Simulation summary

## iron niobium oxide Fe4Nb2O9 in Cc, #9
r2SCAN+U results
net magnetic moment μ: 0.00 μB per atom

## potassium copper tin telluride KCuSnTe3 in P21/m, #11
r2SCAN+rVV10 results
formation energy from the elements: -0.47 eV/atom

## zincblende aluminum nitride, titanium-on-aluminum substitution
HSE results
remark: further charges may be stable
trap level Et − Ev (+1/0): 3.71 eV
trap depth Ec − Et (+1/0): 0.85 eV

## C2MgN3Ti4 in Immm, #71, isolated Si solute atom
r²SCAN results
solution energy of Si on the C site: 4.40 eV
solution energy of Si on the C site at saturation: 5.58 eV
change in supercell volume on replacing one carbon atom with silicon: 11.8 Å^3

## KN3O11U in C2/c, #15
r2SCAN shifted to the HSE06 gap results
refractive index for 589 nm light polarised at an angle of 30° to the a-axis: 1.57
RI at 589 nm (along b): 1.75
principal refractive index at 589 nm (axis inclined 55° to c): 1.75

## Mg3SnN in Pm-3m
r²SCAN results
free-carrier plasma frequency: 4.47 eV
root-mean-square Fermi velocity: 4.59 ×10⁵ m/s
product of electrical resistivity ρ and carrier mean free path λ: 12.9 ×10⁻¹⁶ Ω m²

## AcClS in P21/c, #14
r2SCAN+rVV10 results
single-crystal elastic constant C44: 18.6 GPa
single-crystal elastic constant C55: 12.8 GPa
single-crystal elastic constant C66: 21.3 GPa
single-crystal elastic constant C15: 5.3 GPa
single-crystal elastic constant C25: -0.2 GPa
single-crystal elastic constant C35: -1.3 GPa

## LT-magnesium nickel hydride
r²SCAN results
effective LO phonon energy ħω_LO: 40 meV

## praseodymium aluminum silicide Pr3Al4Si6 in P-3m1, #164
r²SCAN results
optical reflectivity R at 450 nm: 48 %
optical reflectivity R at 550 nm: 47 %
optical reflectivity R at 633 nm: 48 %
optical reflectivity R at 650 nm: 48 %

## strontium manganese tantalum oxide Sr3MnTa2O9 in P-3m1, #164
r2SCAN+U results
Ta–O nearest-neighbor distance: 1.91 Å
Mn–O nearest-neighbor distance: 2.11 Å
Sr–O nearest-neighbor distance: 2.84 Å

## chalcopyrite cadmium germanium phosphide in I-42d, #122, aluminum-on-germanium substitution
HSE results
trap level Et − Ev (0/−1): 0.02 eV
trap depth Ec − Et (0/−1): 1.65 eV

## film of CaF2(111) on YCuS2(001)
r2SCAN+rVV10 results
interface separation energy: 0.360 J/m^2
smallest cross-interface atomic separation: 2.05 Å
interfacial dipole: -0.284 eV

## CdCu2SeSnTe3 in Cm, #8
r²SCAN results
a-axis lattice constant: 8.697 Å
b lattice parameter: 8.716 Å
length of lattice vector c: 7.447 Å
calculated density: 5.914 g/cm^3
mean nearest-neighbor separation: 2.546 Å

## Ba2GdNbO6 in I4/m
DFT-LDA results
V/N: 14.6 Å3/atom
expt.: volume = 15.33 Å³/atom (diffraction)

## ordered Cd0.25Mg0.75S0.25Te0.75 in R3m, #160
r2SCAN+rVV10 results
conduction-band effective mass: 0.21 mₑ

## silver magnesium gallium sulfide AgMg2GaS4 in I-42m, #121, n-type carriers
HSE06 + spin-orbit coupling results
thermopower at 600 K for a doping level of 1e+18 cm⁻³: -402 uV/K
thermopower at 600 K for a doping level of 1e+19 cm⁻³: -212 uV/K
thermopower at 600 K for a doping level of 1e+20 cm⁻³: -70 uV/K